Compound; Space group; System; experiment; Theory; Result
HgNbO3; I4122, tetragonal; -; -; r2SCAN with independent particles and HSE06's gap; "independent-particle electronic dielectric constant 5.60; Vd 15.8; polarization anisotropy of the absorption onset 0.15 eV; absorption coefficient at 589 nm 0.00 per μm"
Ca3MgTiN4; P-1, triclinic; -; -; r2SCAN with independent particles and HSE06's gap; "independent-particle electronic dielectric constant 5.54; Vd 11.6; polarization anisotropy of the absorption onset 0.12 eV; theoretical maximum solar cell efficiency for a film 500 nm thick 2.6 %; absorption coefficient at 589 nm 0.00 per μm"
tellurite (TeO2); -; -; TeO2 (alpha, tetragonal paratellurite, P41212): electronic permittivity 5.38 (single crystal, along c, 300 K, FT-IR reflectance); r2SCAN with independent particles and HSE06's gap; "independent-particle electronic dielectric constant 4.60; Vd 18.7; polarization anisotropy of the absorption onset 0.42 eV; absorption coefficient at 589 nm 0.00 per μm"
SrCd2O3; R3m, rhombohedral; -; -; r2SCAN with independent particles and r2SCAN's gap; "independent-particle electronic dielectric constant 4.82; polarization anisotropy of the absorption onset 0.11 eV"
SrP; P-62m, hexagonal; -; -; r2SCAN+rVV10 with independent particles and r2SCAN+rVV10's gap; "independent-particle electronic dielectric constant 7.41; polarization anisotropy of the absorption onset 0.19 eV"
trigonal Ge2Sb2Te5; -; -; Ge2Sb2Te5 (alloy, Fm-3m): electronic permittivity 37.1 (film, FTIR reflectance and ellipsometry); r2SCAN+D4 with independent particles and r2SCAN+D4's gap; "independent-particle electronic dielectric constant 49.63; polarization anisotropy of the absorption onset 0.23 eV"
Ca2NBr; R-3m; -; -; r2SCAN with independent particles and HSE06's gap; "independent-particle electronic dielectric constant 4.38; Vd 16.9; polarization anisotropy of the absorption onset 0.07 eV; absorption coefficient at 589 nm 0.00 per μm"
Ca2CdAsP; Cmc21; gap: HSE06, wavelength: 589, thickness: 500; -; r2SCAN with independent particles and HSE06's gap; independent-particle electronic dielectric constant 8.72
GaTaO4; Cmmm, orthorhombic; gap: HSE06, wavelength: 589, thickness: 500; -; r2SCAN with independent particles and HSE06's gap; independent-particle electronic dielectric constant 4.39
rock-salt CsF; Fm-3m; gap: HSE06, wavelength: 589, thickness: 500; electronic permittivity 2.16 (293 K); r2SCAN with independent particles and HSE06's gap; independent-particle electronic dielectric constant 2.30
Pb2ZrVO6; I4mm, tetragonal; gap: HSE06, wavelength: 589, thickness: 500; -; r2SCAN+U with independent particles and HSE06's gap; independent-particle electronic dielectric constant 5.24
Ba3BeO3Te; P63/mmc, hexagonal; -; -; r2SCAN with independent particles and HSE06's gap; "independent-particle electronic dielectric constant 3.92; Vd 17.8; polarization anisotropy of the absorption onset 0.02 eV; absorption coefficient at 589 nm 0.00 per μm"
hexagonal BaTiO3; P63/mmc, hexagonal; -; BaTiO3 (P4mm): electronic permittivity 5.8 (square of refractive index); r2SCAN with independent particles and HSE06's gap; "independent-particle electronic dielectric constant 4.94; Vd 19.5; polarization anisotropy of the absorption onset 0.11 eV; theoretical maximum solar cell efficiency for a film 500 nm thick 0.8 %; absorption coefficient at 589 nm 0.00 per μm"
Na2LiInP2; Ibam, orthorhombic; -; -; r2SCAN+rVV10 with independent particles and r2SCAN+rVV10's gap; "independent-particle electronic dielectric constant 7.90; polarization anisotropy of the absorption onset 0.31 eV"
BiSBr; Pnma, orthorhombic; -; -; r2SCAN+rVV10 with independent particles and r2SCAN+rVV10's gap; "independent-particle electronic dielectric constant 7.95; polarization anisotropy of the absorption onset 0.28 eV"
Al2Ti3S6Cl6; P-31m, trigonal; -; -; an independent-particle absorption spectrum (r2SCAN+D4, shifted to HSE06's gap); "independent-particle electronic dielectric constant 7.93; zero-frequency birefringence at the independent-particle level 0.776; n(0) (IPA) 2.82; calculated absorption onset offset E_onset − Eg 0.38 eV"
GeSeS; Pmm2; gap: HSE06, wavelength: 589, thickness: 500; -; r2SCAN+rVV10 with independent particles and HSE06's gap; independent-particle electronic dielectric constant 6.44
Ag3HS2; R-3m, rhombohedral; -; -; r2SCAN with independent particles and r2SCAN's gap; "independent-particle electronic dielectric constant 6.91; polarization anisotropy of the absorption onset 0.09 eV"
beta-Li3PO4; -; gap: HSE06, wavelength: 589, thickness: 500; -; r2SCAN with independent particles and HSE06's gap; independent-particle electronic dielectric constant 2.43
Ba3ZnMoO7; Cmcm, orthorhombic; -; -; r2SCAN with independent particles and HSE06's gap; "independent-particle electronic dielectric constant 4.70; Vd 17.3; polarization anisotropy of the absorption onset 0.02 eV; theoretical maximum solar cell efficiency for a film 500 nm thick 1.5 %; absorption coefficient at 589 nm 0.00 per μm"
RbLiPb2Te3; R3m, rhombohedral; gap: HSE06, wavelength: 589, thickness: 500; -; r2SCAN+rVV10 with independent particles and HSE06's gap; independent-particle electronic dielectric constant 10.21